Calculated properties

ε-indium monoselenide (space group P-6m2) was studied in revPBE+D3, where its modulus of rigidity (Hill average) equals 16.43 GPa, its Young's modulus (Voigt–Reuss–Hill average) equals 42.37 GPa, its elastic stiffness coefficient c11 equals 60.75 GPa, its elastic stiffness coefficient c12 equals 25.13 GPa, its elastic stiffness coefficient c13 equals 20.45 GPa and its elastic stiffness coefficient c33 equals 50.32 GPa.

Within r2SCAN, half-Heusler YAuPb is found to have a modulus of elasticity in shear of 39 GPa and an elastic modulus (E) of 101 GPa.

Within PET-OMAD-S+D3(BJ) (machine-learned potential), SrGaGeH (space group P3m1) (biaxially strained by +0.5% in the (0001) plane) is found to have an average volume per atom of 18 Å^3/atom.

β′-AgZn (space group Pm-3m) was studied in optB88-vdW, where its average volume per atom equals 16 Å^3/atom. Experimentally, it has a volume of 15.72 Å³/atom (diffraction).

Within SCAN, ZrVC2 (space group R3m) is found to have a density of electronic states g(E) within roughly 0.2 eV on either side of the Fermi level of 0.542 states/eV per atom and a ⟨vF⟩ of 2.923 10⁵ m/s.

Tl2BaBr4 (space group Pmmn) was studied in r²SCAN+rVV10, where its magnetic moment equals 0.0 μ_B/atom.

Within PET-OMAD-S (machine-learned potential), Mg5Al3 (space group Amm2) is found to have a modulus of rigidity (Hill average) of 8.34 GPa, a Young's modulus (Voigt–Reuss–Hill average) of 23.62 GPa, a maximum phonon frequency at Γ (simulation cell) of 286.6 cm-1, a ν_VRH of 0.416, a polycrystalline longitudinal sound velocity of 5.224 km s⁻¹ and a speed of sound (shear waves, polycrystal) of 1.976 km s⁻¹.

Within revPBE, L12 trinickel silicide is found to have a ⟨vF⟩ of 1.660 10⁵ m/s.

rock-salt vanadium carbide was studied in r2SCAN, where its average volume per atom equals 9 Å^3/atom. In the lab, it shows a volume of 9.14 Å³/atom (diffraction).

cubic lutetium dihydride was studied in r²SCAN+rVV10, where its width of the transparency window above the lowest plasmon equals 0.56 eV, its energy width of the hyperbolic regime equals 0.00 eV, its chroma √(a*² + b*²) equals 31, its L* equals 43, its CIELAB red–green component equals -12 and its b* value equals -29.

LaBi3 (space group Pm-3m) was studied in LDA, where its bulk elastic modulus equals 63 GPa.

Within PET-OMAD-S (machine-learned potential), YAg2Sn (space group Fm-3m) is found to have an average volume per atom of 21 Å^3/atom.

AuZn5 (space group P-62m) was studied in r2SCAN, where its density ρ equals 9.99 g/cm³, its decomposition energy (negative if stable) equals 1 meV per atom, its cohesive energy (E_coh) equals 1.92 eV/atom and its DOS at the Fermi level equals 0.15 per eV per atom.

NaReO3 (space group Pm-3m) was studied in r²SCAN+rVV10, where its formation energy per atom equals -1.9 eV/atom.

Within PBEsol, RuCu (space group P-6m2) is found to have a basal-plane ρλ of 4.154 10⁻¹⁶ Ω m² and a ρλ product along [001] of 5.857 10⁻¹⁶ Ω m².

Ba2Pt2SiI2 (space group I4/mmm) was studied in r²SCAN+rVV10, where its density ρ equals 7.28 g/cm³, its decomposition energy (negative if stable) equals 157 meV per atom, its cohesive energy (E_coh) equals 4.79 eV/atom and its DOS at the Fermi level equals 0.22 per eV per atom.

Within PBE, delafossite silver indium oxide (space group R-3m) (under biaxial strain of +4.5% in the (0001) plane, other dimensions fixed) (remark: doubtful: the gap is so narrow that the bands may be crossed or inverted) is found to have a theoretical band gap of 0.0 eV. When unstrained AgInO2 (α, delafossite, R-3m) is measured, the band gap is 1.92 eV.

Na2WTcO6 (space group P-1) was studied in r²SCAN+U, where its formation energy per atom equals -2.1 eV/atom.

ZrPtGe (space group F-43m) (+2% biaxial strain in the (111) plane) was studied in PBE, where its theoretical band gap equals 0.9 eV.

cesium chromium trichloride (space group C2/c) was studied in r²SCAN+U, where its density ρ equals 3.36 g/cm³ and its decomposition energy (negative if stable) equals -24 meV per atom.

Within PBEsol, a (10-10) surface slab of gallium antimonide (approx. thickness 8 Å, As instead of the outermost Sb) is found to have an average distance from each atom to its closest neighbor of 2.488 Å, a thickness between the outermost atoms of 5.048 Å and a dNN between a substituted site and the rest of the film of 2.386 Å.

AgInBr2 (space group P-3m1) (under biaxial strain of +4.5% in the (0001) plane, other dimensions fixed) was studied in MACE-MPA-0 (machine-learned potential), where its strain energy Es equals 18.13 meV per atom and its average in-plane stress (σxx + σyy)/2 (tensile > 0) equals 1.946 GPa.

sodium indate (space group R-3m) (under uniaxial strain of -0.5% in the [0001] direction) was studied in PBEsol, where its mean transverse strain ε_trans equals 0.077 %.

Within PET-MAD-S 1.6 (machine-learned potential), ordered Zr0.25Hf0.75C (space group Pmmm) is found to have an average volume per atom of 13 Å^3/atom.